1. Si3N2O3 [Cmcm, orthorhombic]: r²SCAN (remark: doubtful: it relaxed to a cell whose proportions differ from the given one's by over 8%) cell volume per atom 9.1 Å³/atom
2. BaYAuSe3 [P21/m]: HSE calculated direct band gap 1.26 eV, calculated band gap including spin-orbit coupling 1.17 eV, calculated Eg^dir (with SOC) 1.22 eV
3. sinoite (disilicon dinitride oxide), vacancy-vacancy pair (Vac_O–Vac_O): PBE0 pairing energy for Vac_O^{0} + Vac_O^{2+} -> (Vac_O–Vac_O)^{2+} (> 0 is attractive) 0.05 eV, pairing energy for Vac_O^{0} + Vac_O^{0} -> (Vac_O–Vac_O)^{0} (> 0 is attractive) 0.13 eV, pairing energy for Vac_O^{-} + Vac_O^{0} -> (Vac_O–Vac_O)^{-} (> 0 is attractive) 0.66 eV, pairing energy for Vac_O^{-} + Vac_O^{-} -> (Vac_O–Vac_O)^{2-} (> 0 is attractive) 0.49 eV
4. triclinic Ca2P2O7·2H2O: r²SCAN frequency of the most intense IR-active phonon 3441 1/cm, band strength A of the most intense IR absorption 1552 km/mol, ΣI_IR 12959 km/mol, highest polar LO phonon frequency 3493 1/cm
5. LaCuMgTe3 [P21/m, monoclinic]: r²SCAN+rVV10 and r²SCAN electron Fröhlich coupling constant 0.888, electron polaron binding energy 20 meV, effective mass of the electron polaron 0.49 mₑ, hole polaron coupling constant (Froehlich alpha) 1.22, stabilisation energy of the hole polaron 27 meV, h⁺ polaron eff. mass 0.80 mₑ
6. delafossite CuGaO2 [R-3m]: PBEsol+U calculated widest gap in the density of states around EF 1.244 eV, calculated energy separation between the highest filled and lowest empty states 1.244 eV; vs measured: band gap 2.55 eV (powder, optical absorption)
7. MnZn2 [I41/amd, tetragonal]: GGA-PBEsol a-axis resistivity at 300 K 15 μΩ·cm, resistivity ρc at T = 300 K 80 μΩ·cm
8. SrAl2Ge2O8 [P-3, trigonal]: DD-RSH-CAM calculated band gap Eg 8.44 eV